Cu2FeSbO6 in P1 was studied in r2SCAN+U, where its net magnetic moment μ equals 0.00 μB/atom.
tetragonal Rb₂GeClBr₅ in #107 was studied in DFT-LDA, where its theoretical VBM–CBM gap equals 0.83 eV.
Within r2SCAN meta-GGA, monoclinic Zr₂ZnAl₂ in #12 is found to have an elastic modulus c11 of 231 GPa, an elastic modulus c12 of 79.7 GPa, an elastic modulus c13 of 36.8 GPa, an elastic modulus c22 of 160 GPa, an elastic modulus c23 of 101 GPa and an elastic modulus c33 of 195 GPa.
orthorhombic barium triselenide in #18 was studied in r2SCAN+rVV10, where its conduction-band density-of-states effective mass equals 0.43 m_e, its effective conduction band density of states (300 K) equals 7e+18 cm⁻³, its energy of the next conduction band above the lowest one equals 0.35 eV, its hole effective mass m_h* equals 0.92 m_e, its m_h* (DOS) equals 3.0 m_e and its N_V (300 K) equals 1.3e+20 cm⁻³.
Ir5In3 in Cmmm was studied in r2SCAN meta-GGA, where its cell volume per atom equals 16.1 Å³/atom.
Within rVV10, triclinic C₂₆H₂₆S₂ in #2 (under an applied pressure of 1 GPa) is found to have a theoretical VBM–CBM gap of 2.21 eV.
Within r2SCAN meta-GGA, tetragonal HfTa₄Fe₆Sb₅ in #82 is found to have a theoretical VBM–CBM gap of 0.10 eV.
Within r2SCAN meta-GGA, tetragonal AgIr₂F₁₁ in #140 is found to have an incompressibility of 33 GPa.
HfO₂(001) [P4₂/nmc] covered by Ca₃SnO(100) [Pm-3m] was studied in r2SCAN+rVV10, where its interface separation energy equals 1.37 J m⁻², its d_min (film–substrate) equals 2.01 Å and its interfacial dipole energy equals -1.25 eV.
Within HSE06 hybrid DFT, Ba3TiS5 in I4/mcm is found to have a theoretical minimum direct band gap of 2.25 eV.
Ac2AlRhO6 in Fm-3m was studied in HSE06 hybrid DFT, where its theoretical minimum direct band gap equals 3.11 eV, its theoretical E_gap with SO coupling equals 3.06 eV and its theoretical smallest direct gap including spin–orbit coupling (SOC) equals 3.06 eV.
Within r2SCAN meta-GGA, Am2Ge2O7 in Fd-3m is found to have a N_V (300 K) of 1.6e+21 cm⁻³, a valence-band separation E_v1 − E_v2 within the VBM spin channel of 0.00 eV and a ΔE to VB top of opposite spin of 2.85 eV.
Within r2SCAN meta-GGA, orthorhombic La₂Zn₃Ge in #25 is found to have a magnetization of 0.078 T and a spin polarisation P(E_F) of -3 %.
Within r2SCAN+rVV10, Cs5LiAs2 in P63/mmc is found to have an electron effective mass m* of 0.27 m_e.
Within PET-OMat-S (machine-learned potential), IrCo3Al4 in P4/mmm is found to have a single-crystal elastic constant C44 of 131.3 GPa, a Poisson's ratio from the Hill-averaged bulk and shear moduli of 0.259, a longitudinal wave velocity of the polycrystalline aggregate of 6.359 km s⁻¹, a polycrystalline transverse sound velocity of 3.629 km s⁻¹ and a Debye temperature Θ_D from the average sound velocity of 522.0 K.
monoclinic In₂CrF₄ in #10 was studied in r2SCAN+U+rVV10, where its logarithmic derivative of the magnetic moment with respect to volume equals -0.03.
Holes in the valence band of minyulite (KAl₂(PO₄)₂F·4H₂O) was studied in r2SCAN + spin-orbit coupling (remark: The holes are so heavy that they may hop rather than move in bands, which the calculation assumes), where its maximum S²σ/τ at 300 K equals 4.8 ×10¹⁰ W/(m K² s), its maximum S²σ/τ at 600 K equals 5.2 ×10¹⁰ W/(m K² s) and its maximum S²σ/τ at 900 K equals 5.3 ×10¹⁰ W/(m K² s).
double perovskite Ca₂InTaO₆ (calculated at 300 K) was studied in r2SCAN meta-GGA, where its cubic anharmonic force as a percentage of the harmonic force at classical thermal displacements equals 16, its percent of heat-carrying phonon scattering due to four-phonon processes equals 10 and its percentage of κ_lat carried by phonon coherences equals 11.
Within r2SCAN+rVV10, KBaCu2Sb2 in P4mm is found to have a heat of formation of -0.49 eV atom⁻¹.
monoclinic Tl₂Ac₂PaS₆ in #12 was studied in r2SCAN+rVV10, where its ΔE_hull equals 120 meV per atom, its E_coh per atom equals 5.16 eV atom⁻¹, its density equals 6.09 g cm⁻³ and its spin-orbit-corrected formation energy per atom equals -1.703 eV atom⁻¹.
Within rVV10, monoclinic Bi₂TeSe₂ in #8 is found to have a Hill shear modulus of 15.79 GPa, an isotropic Young's modulus in the Voigt–Reuss–Hill (VRH) scheme of 41.02 GPa, a ΔH_mix relative to Bi₂Te₃ (R3m) and Bi₂Se₃ (R3m) of -3.384 meV per atom and a Poisson's ratio from the Hill-averaged bulk and shear moduli of 0.299.
monoclinic RbIn₃S₅ in #10 was studied in r2SCAN+rVV10, where its minimum In–S interatomic distance equals 2.45 Å and its minimum Rb–S interatomic distance equals 3.42 Å.
monoclinic Sc₂Ta in #12 was studied in r2SCAN meta-GGA, where its CIELAB lightness equals 81, its a* value equals -1, its color parameter b* equals 2 and its CIE 1976 a,b chroma equals 3.
tetragonal Rb₃Ca₂H₇ in #139 was studied in r2SCAN meta-GGA, where its electron eff. mass (ab plane) equals 0.57 m_e and its c-axis electron effective mass equals 21 m_e.
NiMnO2F2 in P2/c (at 600 K) was studied in r2SCAN+U, where its κ_L along a in a single 100 nm grain equals 4.7 W/m-K, its intragrain lattice thermal conductivity along b for a grain size of 100 nm equals 5.1 W/m-K and its lattice thermal conductivity along the c axis within a single 100 nm grain equals 7.0 W/m-K.
In experiments on Nb3Pt (Pm-3n), the volume is 17.16 Å³/atom (diffraction). Within vdW-DF-cx, A15 Nb3Pt in Pm-3n is found to have a cell volume per atom of 17.0 Å³/atom.
Within DFT (PBEsol), K2BeGeTe4 in I-4 (+1% biaxial strain in the (001) plane) (remark: without LO-TO splitting) is found to have a highest optical phonon frequency at Γ of 454 cm⁻¹.
Within DFT-LDA, tetragonal ordered CdSe₀.₂Te₀.₈ in #82 is found to have a heat of formation of -0.39 eV atom⁻¹.
Within r2SCAN+rVV10, I4/mmm La2O2Te(101) on P42/mnm SnO2(110) is found to have an interface separation energy of 0.98 J m⁻², a d_min (film–substrate) of 2.41 Å and an interfacial dipole energy of -2.51 eV.
Within r2SCAN meta-GGA, tetragonal Ca₂NiZn₃Ge₄ in #115 is found to have a ρλ figure of merit along the worst transport axis of 22.4 ×10⁻¹⁶ Ω m².
A neutral Co-on-Fe antisite in FeCo2Ga in P4/mmm (32-atom cell, from the pure elements) was studied in PET-OMat-S (machine-learned potential), where its defect formation enthalpy ΔH_f equals 0.49 eV.
Within PET-MAD-S 1.6 (machine-learned potential), rhombohedral NaRhTe₂ in #166 is found to have a cell volume per atom of 25.1 Å³/atom.